When triclinic Al<sub>2</sub>Si<sub>2</sub>O<sub>5</sub>(OH)<sub>4</sub>·H<sub>2</sub>O in No. 1 is calculated with r²SCAN+rVV10, the net spin moment is 0.0 μ_B/atom. When FeCo2Ni2Al3 in Fmmm is calculated with r²SCAN, the largest local moment is 3.07 Bohr magnetons, the μ_0M_s is 0.76 T, the abs(P(E<sub>F</sub>)) is 15 % and the lowest energy among non-FM spin configurations, referenced to FM is 91.7 meV per magnetic atom. When tetragonal CsNaS in No. 129 (pressure: 0.5 GPa) is calculated with r²SCAN, the m<sub>e</sub>* is 0.63 m_0. When tetragonal PbPdF<sub>4</sub> in No. 140 (temperature: 300) is calculated with Boltzmann equation in PET-MAD, on a structure that the potential relaxed and DFT didn't, the Tr(κ<sub>L</sub>)/3 at 300 K (BTE, ML interatomic potential) is 1.87 W/m-K, the highest principal lattice thermal conductivity at 300 K from the Peierls–Boltzmann equation with a machine-learned force field is 2.16 W/m-K, the phonon thermal conductivity κ<sub>ph</sub> in the direction where it is lowest, from the Boltzmann equation with an ML potential at 300 K is 1.73 W/m-K, the MLIP-based Boltzmann-transport lattice thermal conductivity anisotropy (highest/lowest direction) at 300 K is 1.25, the average isotopically pure lattice thermal conductivity at 300 K (BTE, machine-learning potential) is 1.88 W/m-K and the mean relative phonon linewidth at 300 K (BTE, machine-learning potential) is 5.7 %. When tetragonal BaPdBi<sub>3</sub> in No. 107 is calculated with r²SCAN, the theoretical density is 9.09 g cm⁻³, the energy above the lowest-energy combination of other phases is 86 meV/atom, the cohesive energy is 3.11 eV atom⁻¹ and the D(E<sub>F</sub>) is 0.61 per eV per atom. When Hf3Cl10 in C2/m is calculated with r²SCAN+rVV10, the theoretical density is 3.77 g cm⁻³, the energy above the lowest-energy combination of other phases is 71 meV/atom and the cohesive energy is 4.58 eV atom⁻¹. We ran r²SCAN on orthorhombic Sr<sub>2</sub>HfO<sub>4</sub> in No. 64 and found that its theoretical density is 6.54 g cm⁻³ and its energy above the lowest-energy combination of other phases is 17 meV/atom. We ran r²SCAN, of the electrons alone, at long wavelengths on simmonsite Na<sub>2</sub>LiAlF<sub>6</sub> and found that its index of refraction (n) is 1.379 and its optical anisotropy Δn is 0.001. When rhombohedral Ga<sub>4</sub>GeSiS<sub>4</sub> in No. 160 is calculated with r²SCAN+D4, averaged at 300 K, the average hole effective mass is 0.40 m_0. When tetragonal Pt<sub>5</sub>SiSb in No. 123 is calculated with r²SCAN, the compression modulus is 211 GPa. When a sheet of WVS4 in C2/m (2 layers) is calculated with PBE+D3(BJ), the cleavage energy is 0.6 J/m^2. We ran HSE06+D3 on hexagonal BiInTeSe<sub>2</sub> in No. 186 (without spin polarization) and found that its calculated smallest direct gap is 1.09 eV and its theoretical density is 7.43 g cm⁻³. When tetragonal Zr<sub>4</sub>FeNi in No. 97 is calculated with r²SCAN, the volume is 19 Å3/atom. When tetragonal ThRh<sub>2</sub>Ge<sub>2</sub> in No. 139 is calculated with r²SCAN, the α²F-weighted log-average phonon energy from r2SCAN is 15.3 meV, the clean-limit London penetration depth (r2SCAN) is 63 nm, the clean-limit coherence length (r2SCAN) is 324 nm, the spread of SC gap Δ(k) over the FS, r2SCAN is 54 % and the λ⟨ω²⟩ (r2SCAN) is 173 meV². We ran HSE on hexagonal Ba<sub>2</sub>CaBr<sub>6</sub> in No. 189 and found that its calculated smallest direct gap is 4.47 eV. When monoclinic Na<sub>3</sub>LiNb<sub>4</sub>O<sub>12</sub> in No. 5 (biaxial ε<sub>∥</sub> = -0.75%, (001) plane) is calculated with r²SCAN, the m<sub>e</sub>* is 2.94 m_0. We ran r²SCAN on tetragonal YTaO<sub>4</sub> in No. 119 (remark: doubtful) and found that its m<sub>e</sub>* is 0.52 m_0. We ran r²SCAN on cubic PaRu<sub>2</sub>In in No. 225 and found that its theoretical density is 12.37 g cm⁻³, its cohesive energy is 5.77 eV atom⁻¹ and its D(E<sub>F</sub>) is 0.33 per eV per atom. We ran GGA-PBE on kotulskite (PdTe) in No. 194 and found that its lowest Γ-point phonon frequency excluding acoustic modes (imaginary reported as negative) is 80.20 cm⁻¹. When tetragonal ThFe<sub>2</sub>C<sub>2</sub> in No. 139 is calculated with r²SCAN, the ΔE<sub>f</sub> is -0.1 eV atom⁻¹. We ran r²SCAN+rVV10 on monoclinic Sb<sub>3</sub>S<sub>4</sub>Cl in No. 11 and found that its ΔE<sub>f</sub> is -0.4 eV atom⁻¹. When cubic Na<sub>2</sub>S is calculated with the Bethe-Salpeter equation (on r²SCAN's bands), the S<sub>1</sub> exciton binding energy (BSE) is 0.472 eV, the energy separation from S<sub>1</sub> to the first bright excitonic state is 0.000 meV, the first bright exciton's total oscillator strength is 4.58 per nm³, the polarization-maximized oscillator strength of the lowest bright excitonic transition is 4.6 per nm³ and the E(S<sub>1</sub>) − E(T<sub>1</sub>) is 79.5 meV. When Na1 Sc4 Se5 in Immm is calculated with r²SCAN+rVV10, the theoretical density is 4.79 g cm⁻³, the energy above the lowest-energy combination of other phases is 26 meV/atom, the cohesive energy is 4.98 eV atom⁻¹ and the D(E<sub>F</sub>) is 0.43 per eV per atom. When tetragonal YRu<sub>2</sub>Si<sub>2</sub> in No. 139 is calculated with GGA-PBEsol, the DOS near E<sub>F</sub> (about ±0.2 eV) is 0.508 states/eV per atom, the direction-averaged Drude plasma frequency is 4.707 eV, the free-carrier plasma energy in the ab plane is 4.203 eV, the bare c-axis plasma frequency ω<sub>p</sub>,c is 5.579 eV, the direction-averaged ρλ is 12.77 10⁻¹⁶ Ω m² and the ρ<sub>0λ</sub> within the basal plane is 15.62 10⁻¹⁶ Ω m². When tetragonal PbThTe in No. 139 is calculated with GGA-PBEsol, the theoretical density is 10.62 g cm⁻³ and the D(E<sub>F</sub>) is 0.30 per eV per atom. When TiTa2CAs in Cmcm is calculated with r²SCAN, the theoretical density is 11.59 g cm⁻³, the energy above the lowest-energy combination of other phases is 73 meV/atom, the cohesive energy is 6.99 eV atom⁻¹ and the D(E<sub>F</sub>) is 0.46 per eV per atom. When triclinic HgFe<sub>12</sub>O<sub>13</sub>Cl<sub>12</sub> in No. 2 is calculated with r²SCAN+U+rVV10, the layer exfoliation energy is 12.4 meV/Å². We ran PBE+D3(BJ) on cubic Li<sub>4</sub>H<sub>3</sub>Cl in No. 221 (remark: doubtful: it includes the strain energy of another functional's geometry) and found that its ΔE<sub>f</sub> is -0.7 eV atom⁻¹. When rhombohedral BaSeS<sub>3</sub> in No. 160 is calculated with r²SCAN, the theoretical density is 3.83 g cm⁻³, the energy above the lowest-energy combination of other phases is 62 meV/atom and the cohesive energy is 3.65 eV atom⁻¹. When KCu6S2 in I4/mmm is calculated with r²SCAN+rVV10, the ΔE<sub>f</sub> is -0.4 eV atom⁻¹. When hexagonal V<sub>2</sub>FeBe<sub>3</sub> in No. 194 (without spin polarization) is calculated with r²SCAN, the theoretical density is 5.11 g cm⁻³, the cohesive energy is 4.35 eV atom⁻¹ and the D(E<sub>F</sub>) is 0.75 per eV per atom. As measured, unstrained AlAs (F-43m) has a volume of 22.67 Å³/atom (diffraction). When AlAs (biaxial ε<sub>∥</sub> = -2%, (001) plane) is calculated with GGA-PBE, the volume is 23 Å3/atom.